r2SCAN+rVV10 gives fluorite CdF₂ (Fm3̄m) a VRH shear modulus G of 35.92 GPa, an E_VRH of 97.88 GPa, a c11 of 194.4 GPa, a c12 of 80.53 GPa and a c44 of 26.16 GPa. Measurements on it find a shear modulus of 33.01 GPa (fluorite, 295 K, Hill average of single-crystal constants, ultrasonic pulse), a C11 of 184 GPa (fluorite, single crystal, 295 K), a C12 of 66.74 GPa and a C44 of 21.75 GPa. a learned potential, quasi-harmonic to first order, on a structure that the potential relaxed and DFT didn't gives Zr₂Co (I4/mcm) a mean linear thermal expansivity at room temperature calculated with a machine-learned force field (MLFF) of 5.9 10⁻⁶/K, an average Grüneisen parameter at room temperature from a machine-learning potential of 0.94, a (∂P/∂T)_V at room temperature from a machine-learned interatomic potential of 2.05 MPa/K, a linear thermal expansion coefficient along the a axis at room temperature from a machine-learning potential of 21.1 10⁻⁶/K, a linear thermal expansion coefficient along the b axis at room temperature from a machine-learned potential of 21.1 10⁻⁶/K and a MLIP-predicted c-axis CTE at room temperature of -24.4 10⁻⁶/K. When it is measured, the linear thermal expansion coefficient is 10.3 10⁻⁶/K (303 to 573 K, high-temperature powder XRD), the linear thermal expansion coefficient is 25.6 10⁻⁶/K (in the basal plane, 303 to 573 K, high-temperature powder XRD) and the linear thermal expansion coefficient is -20 10⁻⁶/K (along c, 303 to 573 K, high-temperature powder XRD). r2SCAN+U predicts that LiFeF₄ (P2₁2₁2) has a volume per atom of 10.9 Å3/atom. DFT-r2SCAN gives V₃SnN (R3̄c) a site magnetic moment (max.) of 1.44 μ_B, a μ_0M_s of 0.00 T, a Fermi-level spin polarization magnitude of 0.0 % and an energy of the lowest non-ferromagnetic order relative to the ferromagnetic state of -89.3 meV per magnetic atom. r2SCAN+rVV10 gives Cu2PdI4 (I4/m) a net magnetization of 0.00 Bohr magnetons per atom. DFT-r2SCAN gives UOs₂B₂ (I4/mmm) a crystal density of 15.18 g/cc, a decomposition energy (negative if stable) of 100 meV atom⁻¹, an atomization energy per atom of 7.16 eV atom⁻¹ and a DOS at EF of 0.44 per eV per atom. DFT-r2SCAN gives Rb₃BiO₄ (P2/c) a crystal density of 5.64 g/cc, a decomposition energy (negative if stable) of 44 meV atom⁻¹ and an atomization energy per atom of 3.34 eV atom⁻¹. DFT-r2SCAN gives elpasolite K₂NaTiF₆ (remark: the magnetic order is undecided) a site magnetic moment (max.) of 0.70 μ_B, a μ_0M_s of 0.08 T and an energy of the lowest non-ferromagnetic order relative to the ferromagnetic state of 0.0 meV per magnetic atom.